Within DFT (r2SCAN), BaZn3Sn3 (R-3m) is found to have an ε″ (interband, 0.5 eV) of 93, an ε″ (interband, 0.75 eV) of 48, an ε″ (interband, 1 eV) of 27, an ε″ (interband, 1.25 eV) of 21, an ε″ (interband, 1.5 eV) of 20 and an ε″ (interband, 2 eV) of 21.
BaGaWO5 (C2/c) was studied in hybrid DFT (HSE06), where its maximum absolute local magnetic moment on W (atomic-sphere integration) equals 0.43 μB.
CaPt3O6 (Cmmm, No. 65) was studied in r²SCAN with spin–orbit coupling (remark: The undoped crystal's own electrons and holes change the coefficient by 10 μV/K or more up to 10¹⁸ per cm³ at 300 K, up to 10²⁰ at 600 K and up to 10²⁰ at 900 K, and the second set's often at heavier doping and lower temperature too. Those values hang on the gap, and on giving electrons and holes the same relaxation time. r2SCAN usually makes a gap too narrow. HSE06 gives these bands a gap of 1.02 eV), where its c-axis electrical conductivity per relaxation time σ/τ of the undoped material at 300 K equals 0.14 ×10¹⁸ per Ω m s, its c-axis electrical conductivity per relaxation time σ/τ of the undoped material at 600 K equals 4.1 ×10¹⁸ per Ω m s and its c-axis electrical conductivity per relaxation time σ/τ of the undoped material at 900 K equals 15 ×10¹⁸ per Ω m s.
Within r²SCAN+rVV10 with HSE06 band edges, a monoclinic ZrO2(11-1)/cubic InSb(100) stack is found to have a valence-band edge of ZrO2 above that of InSb of -4.16 eV and a conduction-band edge of ZrO2 above that of InSb of 0.96 eV.
Within DFT (r2SCAN), famatinite Cu3SbS4 (I-42m) is found to have an EFG Vzz (Sb) of 0.52 ×10²¹ V/m², an EFG asymmetry (Sb) of 0.00, a magnitude of CQ(Sb) of 6.83 MHz, a position of the highest-frequency peak in the antimony NQR spectrum of 2.05 MHz, an EFG Vzz (S) of 15.8 ×10²¹ V/m² and an EFG asymmetry (S) of 0.06.
Within DFT (r2SCAN), Na2Ta3S6 (P-62m) is found to have a G of 37 GPa and an elastic modulus (E) of 94 GPa.
Within r²SCAN+U, Bi2NiScO6 (Pc, No. 7) is found to have an unsigned on-site spin magnetic moment (Ni, w/ SOC) of 1.69 μB.
Within r²SCAN+rVV10, Bi2S3 (C2/m, No. 12) is found to have a mh at 14° to the (001) plane normal of 0.41 m0, a hole mass along the b-axis of 1.2 m0 and a hole eff. mass (14° from a) of 4.2 m0.
RbCuH2 (Fddd, No. 70) was studied in DFT (r2SCAN), where its hole eff. mass (a direction) equals 0.56 m0, its c-axis hole mass mh,c equals 2.7 m0 and its hole mass along the b-axis equals 10 m0.
Within r²SCAN, for the best-conducting or the mean polarisation, ScHfPd6 (P4/mmm, No. 123) is found to have a first plasmon energy Ep (best-conducting or mean polarisation) of 0.84 eV.
The (101) surface of Ca3PtZn2 (Pnma) was studied in DFT (r2SCAN), where its vacuum work function equals 2.67 eV.
Within r²SCAN+rVV10 with HSE06 band edges, a cubic Mg2Sn(111)/rhombohedral RbNdS2(0001) stack (remark: 4f levels left out) is found to have a valence-band edge of Mg2Sn above that of RbNdS2 of 0.15 eV and a conduction-band edge of Mg2Sn above that of RbNdS2 of -2.89 eV.
EuAuAl6 (P4/mmm) was studied in DFT (r2SCAN), where its plasma energy equals 3.82 eV, its vF,rms equals 6.80 ×10⁵ m/s, its interconnect figure of merit ρλ equals 24.3 ×10⁻¹⁶ Ω m², its lowest plasma frequency ωp equals 3.66 eV, its maximum plasma frequency equals 3.90 eV and its ρ × λ (best axis) equals 23.9 ×10⁻¹⁶ Ω m².
NaK2Rb2F5 (C2/m) was studied in DFT (r2SCAN) (remark: doubtful), where its mh* (harmonic average over directions) equals 3.206 m0.
Within PET-OMat-S (machine-learned potential), HfTi2 (P6/mmm, No. 191) is found to have a lowest optical phonon frequency at Γ (imaginary shown as negative) of 109.9 cm^-1.
trigonal MgO2H2(0001) with a hexagonal La(0001) overlayer was studied in r²SCAN+rVV10, where its minimum atom–atom distance between film and substrate equals 2.53 angstrom and its interface dipole equals 3.09 eV.
Cu3TaTe3Se (R3m, No. 160) was studied in r²SCAN+rVV10 and r²SCAN, where its elastic modulus c11 equals 78.5 GPa, its elastic modulus c12 equals 25.2 GPa, its elastic modulus c13 equals 20.1 GPa, its elastic modulus c33 equals 65.5 GPa, its elastic modulus c44 equals 23.9 GPa and its elastic modulus c14 equals 0.7 GPa.
MgCrN2 (P6_3/mmc, No. 194) was studied in DFT (r2SCAN), where its ω_max equals 807 cm^-1, its average phonon wavenumber equals 473 cm^-1, its first-moment Debye temperature equals 908 K, its maximum phonon gap width Δω_max equals 14 cm^-1, its zero-point energy equals 88.0 meV per atom and its cV(298 K) equals 0.628 J g⁻¹ K⁻¹.
Ba2In2SnN4 (R-3m, No. 166) was studied in DFT (r2SCAN), where its enthalpy of formation equals -0.26 eV/atom.
Within DFT (r2SCAN), Mn2CuZn6 (P6/mmm, No. 191) is found to have a mean net atomic charge of Mn from Bader analysis of 0.48 e, a mean net atomic charge of Cu from Bader analysis of -0.07 e and a mean net atomic charge of Zn from Bader analysis of -0.15 e.
UTiBr6 (C2/m, No. 12) was studied in r²SCAN+U+rVV10, where its conduction-band mass along the layers equals 1.6 m0, its n-type DOS effective mass equals 5.5 m0, its NC (300 K) equals 3.2e+20 per cm³, its energy separation to the next conduction band of the same spin equals 0.40 eV, its mh* equals 2.7 m0 and its hole eff. mass (in-plane) equals 1.9 m0.
Within DFT (r2SCAN), SiPN3 (Cc) is found to have a mean Bader basin volume V_Bader of Si of 3.1 Å^3, a mean Bader basin volume V_Bader of P of 3.5 Å^3 and a mean Bader basin volume V_Bader of N of 16.5 Å^3.
hexagonal CrH (P6_3/mmc, No. 194) was studied in vdW-DF-cx, where its unit cell dimension a equals 2.650 angstrom and its cell parameter along the c axis equals 4.307 angstrom. When it is measured, a = 2.719, c = 4.433 Å (powder, 8 K, neutron diffraction).
Within B3LYP, Zr3S4Se2 (C2/m) is found to have a theoretical energy gap of 1.63 eV.
HfTaP (Pnma) was studied in DFT (r2SCAN), where its N(EF) including spin-orbit coupling equals 0.40 per eV per atom and its atomisation energy per atom including spin-orbit effects equals 6.71 eV/atom.
Within r²SCAN+rVV10 with HSE06 band edges, a P interstitial in CuPt-ordered InAs0.5P0.5 (defect formation energy minimized over growth conditions) is found to have a ΔHf (EF = E_VBM + Eg/2) of 2.86 eV.
Within DFT (r2SCAN), CaLa5Ag4 (P4/mmm, No. 123) is found to have a bulk modulus of elasticity of 39.3 GPa.
Within DFT (r2SCAN), Sc4C3 (I-43d) is found to have a piezoelectric stress coefficient e33 maximized over crystal orientation of 1.51 C/m2, a maximum d33 over all directions of 11.5 pC/N, a maximum piezoelectric strain constant in shear of 19.9 pC/N, a magnitude of the hydrostatic piezoelectric strain constant of 0.0 pC/N, a longitudinal g_max of 23.7 mV m/N and a maximum thickness-mode electromechanical coupling coefficient k_t² of 2.3 %.
Within DFT (r2SCAN), Fe3Pd12Cu (P4/mmm) is found to have an electron occupation of the 3d subshell per iron atom of 6.3, a Fe 3d-band center vs. EF (occupied states) of -4.06 eV, an electron occupation of the 4d subshell per palladium atom of 9.3, a Pd 4d-band center vs. EF (occupied states) of -2.90 eV, an electron occupation of the 3d subshell per copper atom of 9.8 and a Cu 3d-band center vs. EF (occupied states) of -2.11 eV.
Within rVV10, KLuW2O8 (C2/c) is found to have a unit cell dimension a of 10.767 angstrom, a lattice parameter b of 10.341 angstrom, a cell parameter along the c axis of 7.564 angstrom and a lattice angle β of 130.94 deg. As measured, it has a = 10.576, b = 10.214, c = 7.487 Å (single crystal, single-crystal X-ray diffraction, on the paper's own axes).
YScIn2 (Cmmm, No. 65) was studied in DFT (r2SCAN), where its nearest-neighbour bond length d(Sc–In) equals 3.22 angstrom and its nearest-neighbour bond length d(Y–In) equals 3.22 angstrom.
V5Ru6Rh (Immm, No. 71) was studied in DFT (r2SCAN), where its CIELAB lightness L* equals 85, its CIELAB red-green coordinate a* equals 1, its CIE b* equals -2 and its C*ab equals 2.